Calculated properties

tetragonal KN3 / r2SCAN+rVV10 / density ρ: 2.13 g/cm3 / signed distance to the hull of all other phases (positive above): -36 meV per atom / cohesive energy E_c: 4.07 eV per atom [measured: density = 2.04 g/cm³ (293 K)]
Ca4SeO3 (#221) / DFT-PBEsol / theoretical band gap: 2.59 eV
scandium indium nitride (ScInN2) (#166), -2% biaxial strain in the (0001) plane / LAK / strain energy: 15.23 meV per atom / average in-plane stress (tensile positive): -9.639 GPa
half-Heusler LiAuSb / DFT-PBE / atomic volume: 21.7 Å³/atom
GeC (R-3m), -1.2% biaxial strain in the (0001) plane / DFT-PBEsol / C33: 436.9 GPa / C44: 97.94 GPa / strain energy: 5.225 meV per atom / average in-plane stress (tensile positive): -5.666 GPa / Hill-averaged Poisson ratio: 0.196 / longitudinal sound velocity v_l (polycrystalline): 7.857 km s⁻¹
monoclinic GeP (#12) / DFT-HSE06 / theoretical band gap: 1.50 eV [measured: band gap = 0.9 eV]
LiTe2Cl3 (#12) / r2SCAN+D4 / lowest optical phonon frequency: 24 cm⁻¹ / top of the phonon spectrum at Γ with the LO–TO correction applied: 411 cm⁻¹ / total bandwidth of hyperbolic dispersion: 245 cm⁻¹ / wavenumber of the lowest infrared-active vibration: 24 cm⁻¹
SiSn (F-43m) / GFN1-xTB (tight binding) / K_0: 64 GPa